Simulation summary

r2SCAN run on Ruddlesden-Popper Sr2TiO4 (space group I4/mmm) finished: average volume per atom = 13.7 Å3/atom [experiment: volume = 13.58 Å³/atom (diffraction)]
PET-OMat-S (machine-learned potential) run on hexagonal HfCuGa (space group No. 187) finished: average volume per atom = 16.4 Å3/atom